Calculated properties

LiNbO3-type MgTiO3 [R3c] by SevenNet-l3i5 (machine-learned potential) → single-crystal elastic constant C44 54.05 GPa, Poisson's ratio ν_H in the Hill approximation 0.315, v_L (polycrystal) 7.976 km/s, S-wave velocity of the polycrystalline material 4.147 km/s, Debye temperature from elastic wave velocities 630.3 K; vs experiment: MgTiO3 (R-3): Debye temperature 687 K (from elastic constants, from the density and sound velocities measured by Liebermann); MgTiO3 (ilmenite structure, R-3): longitudinal speed of sound 8.38 km/s (polycrystal), transverse speed of sound 4.49 km/s (polycrystal)
hexagonal KIF2 [P6_3/mmc], +1.5% (10-10) biaxial strain by LDA+SOC → calculated band-gap energy 0.89 eV